Sr2Zn3Ga (space group Fmmm) / r2SCAN meta-GGA / colour CIELAB (L*) 85 / colour CIELAB (a*) -1 / colour CIELAB (b*) 22 / colour CIELAB (C*) 22
Rb2Pt3S4 (space group Fmmm) / r2SCAN+rVV10 / bulk modulus 33 GPa
LaAu2Sn2 (space group P21/m) / r2SCAN meta-GGA / reflectance (450 nm) 55 % / reflectance (550 nm) 57 % / reflectance (633 nm) 55 % / reflectance (650 nm) 55 %
RuIrTe6 (space group P-1) / r2SCAN+rVV10 / unscreened plasma energy of free electrons 2.73 eV / least unscreened plasma energy over polarisations 2.33 eV / lowest plasmon 18.97 eV / sunlight absorbed by an opaque piece 49 % / daylight through a 10 nm film 20 % / width of hyperbolic range 0.00 eV
Sr3Pt5Al6 (space group Pmmn) / r2SCAN meta-GGA / resistivity times mean free path along worst axis 56.6 ×10⁻¹⁶ Ω m²
Ba2CoWO6 (space group Fm-3m) / r2SCAN+U / mean phonon frequency (Ba) 111 cm-1 / mean phonon frequency (Co) 192 cm-1 / mean phonon frequency (W) 196 cm-1 / mean phonon frequency (O) 407 cm-1
CaRh2GaSn (space group P4/nmm) / r2SCAN meta-GGA / width of hyperbolic range 0.00 eV / mean interband ε2 from 800 to 2500 nm 39
YPdSb2 (space group P4/nmm) / r2SCAN meta-GGA / electrons per atom (filled shells, Y 4d) 2.1 / band centre from the Fermi level (filled shells, Y 4d) -2.67 eV / electrons per atom (filled shells, Pd 4d) 9.4 / band centre from the Fermi level (filled shells, Pd 4d) -3.32 eV / electrons per atom (filled shells, Sb 5s) 1.6 / band centre from the Fermi level (filled shells, Sb 5s) -9.60 eV
CuFeCr4S8 (space group F-43m) / r2SCAN meta-GGA (remark: may be too low, without LO-TO splitting) / highest phonon frequency 386 cm-1
indium tellurate (space group P321) / r2SCAN meta-GGA / strongest Raman line 721 cm-1 / strongest Raman line percent of area 48 / strongest Raman line efficiency 200 ×10⁻⁹ per cm per sr / total Raman efficiency 410 ×10⁻⁹ per cm per sr / mean electronic permittivity 4.01
Ba2NiPuO6 (space group Fm-3m) / r2SCAN+U / energy above hull 0.0 meV/atom / density 7.84 g/cm³
ThOHCl (space group R-3m), two-dimensional (2D) nanosheet, 3-layer stack / r2SCAN+D3(BJ) / surface ionization energy 8.03 eV
C12H32Cl2CuN4O8 (space group P-1) / r2SCAN+rVV10 / elastic constant (C45) -0.2 GPa / elastic constant (C46) 0.1 GPa / elastic constant (C56) -0.1 GPa
Pm-3m RbAu(110) on P42/mnm SnO2(110), fit 2 / r2SCAN+rVV10 / work of separation 1.28 J/m² / shortest distance across 2.64 Å / interface dipole -3.30 eV
Ca2Sb (space group P4/nmm) / r2SCAN+rVV10 / computed band gap 0.00 eV
W4SeTe7 (space group P3m1) / r2SCAN+rVV10 (remark: doubtful: two programs disagree under rev-vdW-DF2) / lattice constant c 28.23 Å
ZnAlBO4 (space group Pnma) / DFT (PBEsol) / shear modulus 88 GPa / Young's modulus 229 GPa
Mg2PtSi (space group P6_3/mmc), hole-type charge carriers / r2SCAN+SOC (remark: The undoped crystal's own electrons and holes change the coefficient by 10 μV/K or more up to 10²¹ per cm³ at 300 K, up to 10²¹ at 600 K and up to 10²¹ at 900 K, and the second set's often at heavier doping and lower temperature too. Those values hang on the overlap, and on giving electrons and holes the same relaxation time) / Seebeck coefficient at 900 K (doping 1e+18 per cm³) 2 μV/K / Seebeck coefficient at 900 K (doping 1e+19 per cm³) 2 μV/K / Seebeck coefficient at 900 K (doping 1e+20 per cm³) 2 μV/K
FrTaSiS5 (space group P-1) / r2SCAN+rVV10 shifted to the HSE06 gap / computed onset above band gap 0.12 eV / onset of direct absorption at 10 per μm 1.97 eV / efficiency of an ideal solar cell 0.5 μm thick by direct absorption 26.8 %
Ba5AsI5 (space group C2/m) / r2SCAN+rVV10 / resistivity times mean free path along worst axis 68.5 ×10⁻¹⁶ Ω m²
SrCuF5 (space group C2/c) / r2SCAN meta-GGA / volume 15.3 Å³/atom
NaTlCaCl4 (space group Imma) / r2SCAN+rVV10 / mean electron mass 1.70 m_e
Y4Ru2In5 (space group P2/m) / r2SCAN meta-GGA / bulk modulus 62 GPa
TmBi2O4Br (space group P4/mmm), -0.75% biaxial strain parallel to (001) / MACE-MPA-0 (machine-learned potential) / volume 17.4 Å³/atom; vs measured: unstrained TmBi2O4Br (P4/mmm): volume 16.95 Å³/atom (diffraction)
Fm-3m TiC(100) on C2/m AlNbO4(001) / r2SCAN+rVV10 / shortest distance across 2.09 Å / interface dipole -0.14 eV
aluminum monotelluride (space group R3m), under an applied pressure of 3 GPa / DFT-LDA / computed band gap 0.24 eV
CuHg2BSe4 (space group I-4) / r2SCAN meta-GGA / elastic constant (C16) -0.4 GPa
Fe2PdPt3 (space group Fddd) / r2SCAN meta-GGA / plasma frequency 4.57 eV / rms Fermi velocity 4.76 ×10⁵ m/s / resistivity times mean free path 13.7 ×10⁻¹⁶ Ω m² / lowest plasma frequency 4.34 eV / highest plasma frequency 4.85 eV / resistivity times mean free path along best axis 12.2 ×10⁻¹⁶ Ω m²
Sc3Zn2 (space group P4/mmm) / r2SCAN meta-GGA / electrons per atom (filled shells, Sc 3d) 2.1 / band centre from the Fermi level (filled shells, Sc 3d) -1.30 eV / electrons per atom (filled shells, Zn 3d) 9.9 / band centre from the Fermi level (filled shells, Zn 3d) -7.23 eV
HgB2C8N8 (space group P-3m1), +1.5% biaxial strain parallel to (0001) / rVV10 / volume 17.0 Å³/atom
Heusler YAu2In / r2SCAN meta-GGA / highest phonon energy 20 meV
KTiBr3 (space group P1) / r2SCAN+U+rVV10 / computed least direct gap 2.06 eV